- Mg2GaPN4 (Pmn21), C at the N position, Wyckoff 4b, (x, y, z) = (0.22, 0.81, 0.09): r2SCAN with HSE06 band edges transition level ε(0/1−) measured from the VBM 1.85 eV, transition level ε(0/1−) measured down from the CBM 2.20 eV
- Ga2AlPN2 (Imm2): r2SCAN ρ 4.523 g/cc, mean nearest-neighbour (NN) spacing 2.025 Å, a-axis length 3.402 Å, unit-cell edge length b 3.423 Å, cell parameter along the c axis 14.22 Å, mean N-site bond distance (CN = 4) 1.994 Å
- tristrontium aluminate (I4/mmm): HSE06 calculated min. direct gap 3.86 eV, calculated band gap with SOC 3.64 eV; vs observed: Sr3Al2O6 (Pa-3): band gap = 6.3 eV
- Cs2MgS2 (Ibam): r2SCAN+rVV10 V/N 32.9 Å³/atom
- defect chalcopyrite zinc selenogallate (I-4), electrons as charge carriers: r2SCAN + spin-orbit coupling Seebeck coefficient S at room temperature and doping concentration 1e+18 cm⁻³ -269 uV/K, Seebeck coefficient S at room temperature and doping concentration 1e+19 cm⁻³ -104 uV/K, Seebeck coefficient S at room temperature and doping concentration 1e+20 cm⁻³ -32 uV/K
- CsLiNpSe3 (Cmcm): r2SCAN+rVV10 magnetization M 0.50 Bohr magnetons per atom
- Y3Pd4Ge4 (Immm): r2SCAN ⟨V_Bader⟩(Y) 15.2 Å3, ⟨V_Bader⟩(Pd) 19.7 Å3, ⟨V_Bader⟩(Ge) 20.2 Å3
- fergusonite samarium orthoniobate: HSE06 (remark: 4f levels left out) calculated energy band gap 5.30 eV; vs observed: band gap = 4.95 eV (monoclinic fergusonite, powder, UV-vis diffuse reflectance)